First-principles data

Compound; Space group; Case; experiment; Theory; Remark; Result
amorphous Mg39Al35Si26 oxide; -; -; -; r2SCAN+rVV10; a learned potential made the glass; "material density 2.908 g/cm^3; Young's modulus E 115.833 GPa; mean cation coordination number 4.527; mean bond length 1.859 angstrom; formation energy per atom (E_form) -3.072 eV atom⁻¹"
Cl6 Cs1 Hg1 Ta1; P312; -; -; r2SCAN+rVV10; -; "zz component of the Cs electric-field-gradient tensor in its principal axis system 3.55 ×10²¹ V/m²; cesium electric field gradient (EFG) asymmetry parameter 0.00; Cs NQCC (absolute value) 0.295 MHz; highest NQR transition frequency for Cs 0.063 MHz; tantalum electric field gradient (EFG) asymmetry parameter 0.00"
Ag(001) on top of layered boron nitride-type BN(0001); -; -; -; r2SCAN+rVV10; -; interfacial separation 3.39 angstrom
Br6 Cd1 Cs2 Cu2; C2/m; -; -; r2SCAN+rVV10; -; "hull distance 36 meV per atom; E_coh per atom 2.98 eV atom⁻¹; D_calc 4.76 g/cm^3"
Ca1 Ga2 La2 Pd4; C2/m; -; -; r²SCAN; -; "zz component of the Ca electric-field-gradient tensor in its principal axis system -2.92 ×10²¹ V/m²; calcium electric field gradient (EFG) asymmetry parameter 0.52; Ca NQCC (absolute value) 2.88 MHz; highest NQR transition frequency for Ca 0.601 MHz; zz component of the La electric-field-gradient tensor in its principal axis system 6.33 ×10²¹ V/m²; lanthanum electric field gradient (EFG) asymmetry parameter 0.08"
Fe2 La2 S5; Cmc2_1; -; -; r²SCAN; -; E_f -1.62 eV atom⁻¹
silver bismuth telluride (AgBiTe2); Pnma; -; -; r2SCAN+rVV10; -; "per-atom electron population of the occupied Ag(4d) states 9.9; band center ε_4d − E_VBM of occupied Ag states -3.90 eV; per-atom electron population of the occupied Bi(6s) states 2.0; band center ε_6s − E_VBM of occupied Bi states -10.74 eV; per-atom electron population of the occupied Bi(6p) states 2.6; per-atom electron population of the occupied Te(5s) states 1.8"
berndtite (tin disulfide); P-3m1; -; smallest direct gap = 2.88 eV (CdI2 type, single crystal, forbidden direct transitions, optical absorption), band gap = 2.3 eV (hexagonal); r2SCAN+rVV10; -; "theoretical direct gap Eg^dir 2.20 eV; theoretical band gap with SOC 1.73 eV"
ZnGe3Sb2; P-421m; -; -; r²SCAN; -; "shear modulus 25 GPa; elastic modulus 66 GPa"
Mg1 Ni1 O6 Si2; C2/c; at a temperature of 300 K; -; r2SCAN+U; -; "50% quantile of the κL-weighted phonon frequency distribution for a 100 nm grain size 126 cm⁻¹; 90% quantile of the κL-weighted phonon frequency distribution for a 100 nm grain size 326 cm⁻¹"
Ba1 Cu2 O4; Cmmm; -; -; an independent-particle absorption spectrum (r2SCAN+rVV10, shifted to HSE06's gap); -; "theoretical offset of the absorption edge above Eg 0.53 eV; 589 nm birefringence 0.773; index of refraction at 589 nm 2.19"
Ba2 Ca1 Ge3 Pd4; P-4m2; -; -; r²SCAN; -; "Ba 5d PDOS at EF (states/eV/Ba atom) 0.57; Ca 3d PDOS at EF (states/eV/Ca atom) 0.29; Pd 4d PDOS at EF (states/eV/Pd atom) 0.28; Ge 4s PDOS at EF (states/eV/Ge atom) 0.042; Ge 4p PDOS at EF (states/eV/Ge atom) 0.71"
Pt3 S8; R-3; -; -; GGA-PBEsol; -; cell volume per atom 17.7 A^3/atom
Al2 Mn1 O8 Te1; Cmmm; -; -; r2SCAN+U; -; spacing between the uppermost valence band and the next one of like spin 0.38 eV
indium bismuthide (InBi); P4/nmm; [110] axis strained uniaxially by +1%; unstrained InBi (P4/nmm): volume = 29.88 Å³/atom (diffraction); r2SCAN-L; -; cell volume per atom 31.8 A^3/atom
Nb3Mo3B4; Amm2; -; -; r²SCAN; -; cell volume per atom 12.0 A^3/atom